orthorhombic CoSnO$_4$ (#62) was studied in r²SCAN+U+rVV10, where its formation energy equals -1.4 eV per atom. SrAu5 (F-43m) was studied in DFT-HSE06, where its formation energy equals -0.4 eV per atom. Within r²SCAN+rVV10, rhombohedral Cs$_4$CaBr$_6$ (#167) is found to have a formation energy of -2.1 eV per atom. Within WC, cubic NaPbSb (#216) is found to have a formation energy of -0.2 eV per atom. orthorhombic AgTaS$_3$ (#63) was studied in DFT-r2SCAN, where its formation energy equals -0.8 eV per atom. As measured, GdPt (Pnma) has a formation enthalpy of -218.6 kJ/mol (powder, direct synthesis calorimetry). Within vdW-DF2, orthorhombic GdPt (#62) is found to have a formation energy of -1.4 eV per atom. GdPuSe2 (R-3m) was studied in r²SCAN+rVV10, where its formation energy equals -2.0 eV per atom. Within DFT-r2SCAN, LaScIn2 (Fm-3m) is found to have a formation energy of -0.5 eV per atom. Within r²SCAN+rVV10, trigonal BiTeAt (#156) is found to have a formation energy of -0.3 eV per atom. hexagonal Cs$_2$NaP (#194) was studied in vdW-DF3-opt2, where its formation energy equals -0.3 eV per atom. Within rSCAN, hexagonal Zr$_2$SbP (#194) is found to have a formation energy of -1.3 eV per atom. orthorhombic AuScSnTe$_3$ (#63) was studied in r²SCAN+rVV10, where its formation energy equals -0.6 eV per atom. trigonal Zr$_2$SnPtSe$_8$ (#156) was studied in BEEF-vdW, where its formation energy equals -0.8 eV per atom. tetragonal LaVO4 (I41/amd) was studied in DFT-PBEsol, where its formation energy equals -3.1 eV per atom. Within r²SCAN+rVV10, La2YbSe4 (I-42d) is found to have a formation energy of -2.3 eV per atom. Within r²SCAN+U, tetragonal BeMnO$_2$ (#122) is found to have a formation energy of -2.4 eV per atom. triclinic IrN$_2$O$_7$ (#1) was studied in r²SCAN+rVV10, where its formation energy equals -0.4 eV per atom. Within PET-MAD-S 1.6+D3(BJ) (machine-learned potential), cubic Na$_3$AsS$_4$ (#217) is found to have a formation energy of -1.0 eV per atom. Within DFT-PBEsol, GdTaO4 (I41/a) is found to have a formation energy of -3.3 eV per atom. hexagonal AlMoSiN (#186) was studied in DFT (LDA) (remark: doubtful: it includes the strain energy of another functional's geometry), where its formation energy equals -0.3 eV per atom. monoclinic TlSn$_2$Cl$_6$ (#12) was studied in r²SCAN+rVV10, where its formation energy equals -1.1 eV per atom. Within r²SCAN-L, Hf3TiS4Se4 (P-3m1) (remark: doubtful: it includes the strain energy of another functional's geometry) is found to have a formation energy of -1.6 eV per atom. Experiment gives SiS2 (Ibam) a formation enthalpy of -250.6 kJ/mol, or -0.8658 eV/atom (298 K). tetragonal SiS$_2$ (#140) was studied in RPA@r²SCAN, where its formation energy equals 0.2 eV per atom. Within PET-OMat-S (machine-learned potential), monoclinic SrMnNiSi$_2$ (#5) is found to have a formation energy of -0.4 eV per atom. Within r²SCAN+D3(BJ)-ATM, ordered Al0.5Ga0.5SiO3 (P31m, no. 157) is found to have a formation energy of -2.7 eV per atom. triclinic Cs$_5$TlTa$_5$VF$_{36}$ (#2) was studied in DFT-r2SCAN, where its formation energy equals -3.4 eV per atom. Zn6Se5S (P31m) was studied in PET-OMat-S (machine-learned potential), where its formation energy equals -0.7 eV per atom. monoclinic Sr$_2$HgNpO$_6$ (#12) was studied in DFT-r2SCAN, where its formation energy equals -2.6 eV per atom. orthorhombic CaZnF$_4$ (#36) was studied in DFT-r2SCAN, where its formation energy equals -3.4 eV per atom. Within vdW-DF, KNaAu2Te2 (Amm2) is found to have a formation energy of -0.6 eV per atom. triclinic C$_{19}$H$_{15}$OP (#2) was studied in r²SCAN+rVV10, where its formation energy equals 0.0 eV per atom. Within r²SCAN+U, orthorhombic BaCoO$_3$ (#63) is found to have a formation energy of -1.8 eV per atom.